Formula	Space group	Case	Method	Remark	Result	lab value
HfNbAs	Pnma	-	r2SCAN	-	bulk elastic modulus 172 GPa	-
Pt2Se3Te	P2/m	As substituting for Te, 1 in 4	MS-PBEl	-	density of states within about 0.4 eV of the Fermi energy 0.230 states/eV per atom	-
Ag7Zn2Ga3	P2/m	-	r2SCAN	-	L* (CIELAB colour) 91; CIE a* 1; CIELAB yellow-blue coordinate b* 3; CIELAB chroma C* 3	-
perovskite CaZrS3	Pnma	Eu on Ca's site	r2SCAN with HSE06 band edges	Its formation energy is below zero at every Fermi level, so either the crystal takes up this defect in bulk, or a competing phase that would limit it isn't listed	emission FWHM at 300 K for electron capture in charge state +1 0.28 eV	-
bixbyite Al2O3	-	compare: structure	RPBE	-	V0 (RPBE) 9.25 Å3/atom; RPBE enthalpy of formation ΔHf at 0 K -2.752 eV per atom	Al2O3 (R-3c): volume = 8.48 Å³/atom (diffraction); Al2O3 (corundum, R-3c): formation enthalpy = -1675.7 kJ/mol (single crystal, 298.15 K, combustion calorimetry)
LiLa2HO3	Immm	-	r2SCAN	-	elastic constant C44 94.8 GPa; elastic constant C55 68.2 GPa; elastic constant C66 64.4 GPa	-
Nb2Se9(010)/GdInO3(11-20)	-	-	r2SCAN+rVV10 with HSE06 band edges	4f levels left out	band offset VBM(Nb2Se9) − VBM(GdInO3) 1.74 eV; band offset CBM(Nb2Se9) − CBM(GdInO3) -0.314 eV	-
MgTiN2	R-3m	-	r2SCAN + spin-orbit coupling	The undoped crystal's own electrons and holes change the coefficient by 10 μV/K or more up to 10¹⁸ per cm³ at 600 K and up to 10¹⁹ at 900 K, and the second set's often at heavier doping and lower temperature too. Those values hang on the gap, and on giving electrons and holes the same relaxation time. r2SCAN usually makes a gap too narrow. HSE06 gives these bands a gap of 1.27 eV	a-axis Seebeck coefficient αa (undoped, T = 300 K) 112 μV K⁻¹; a-axis Seebeck coefficient αa (undoped, T = 600 K) 41 μV K⁻¹; a-axis Seebeck coefficient αa (undoped, T = 900 K) 5 μV K⁻¹; thermopower S (undoped, c direction, 300 K) -748 μV K⁻¹; thermopower S (undoped, c direction, 600 K) -396 μV K⁻¹; thermopower S (undoped, c direction, 900 K) -226 μV K⁻¹	-
GeAs4O12	Pbcn	-	r2SCAN	-	theoretical minimum direct band gap 3.23 eV	-
HfSeS	P21/m	-	r2SCAN+rVV10	-	E_exf 17.6 meV Å⁻²; per-atom exfoliation energy 69 meV per atom; exfoliation energy for a more favorable stacking order 17.9 meV Å⁻²	-
Cd2SnPbP3Bi	P1	-	PBEsol	-	density of states within about 0.2 eV of the Fermi energy 0.049 states/eV per atom	-
Ca2Ti3O8	C2/m	Er-for-Ca substitution (Er_Ca), defect formation energy minimized over growth conditions	r2SCAN with HSE06 band edges	further charges may be stable	defect formation energy at mid-gap -1.76 eV	-